- indium gallium aluminum phosphide In4GaAl2P7 in Imm2, neutral aluminum vacancy (site 1 of 2), 28-atom supercell: DD-r2SCANH (remark: doubtful) calculated maximum gap around the Fermi energy 0.510 eV, M_tot per cell 0.500 μ_B, max. atomic spin moment ms 0.103 μ_B
- AgSnAsTe3 in P21/m, silicon substitutional on arsenic, 25% Si-doped: HSE06 calculated maximum gap around the Fermi energy 0.262 eV, calculated occupied-unoccupied gap 0.000 eV
- silver aluminate in Pna21, hydrogen substitutional on oxygen (2-fold site), 1 out of 16: HSE06 calculated maximum gap around the Fermi energy 2.429 eV, calculated occupied-unoccupied gap 0.000 eV; vs expt.: undoped AgAlO2 (Pna21): band gap = 2.83 eV
- PtGeS2Se in C2/m, P substituting for S (2-fold site), 8.33% P: GW (G₀W₀@r2SCAN) (remark: doubtful) calculated maximum gap around the Fermi energy 0.791 eV
- bismuth tantalate in P-1, germanium substitutional on bismuth (site 2 of 2), 1 out of 4: r2SCAN calculated maximum gap around the Fermi energy 1.257 eV, calculated occupied-unoccupied gap 1.257 eV; vs expt.: undoped BiTaO4 (P-1): band gap = 3.06 eV (powder, UV-vis diffuse reflectance)
- CsSiTe3 in Cc, bismuth substitutional on tellurium (site 2 of 6), 1 out of 24: DD-r2SCANH (remark: doubtful: a hybrid seldom loses a moment, so this one has probably kept a false state from its start) calculated maximum gap around the Fermi energy 1.296 eV, calculated occupied-unoccupied gap 0.000 eV, M_tot per cell 0.000 μ_B, max. atomic spin moment ms 0.000 μ_B
- beta-CuCNS in P63mc, scandium substitutional on copper, 1 out of 8: optPBE-vdW calculated maximum gap around the Fermi energy 1.565 eV, calculated occupied-unoccupied gap 0.000 eV; vs expt.: undoped CuCNS (P63mc): band gap = 3.6 eV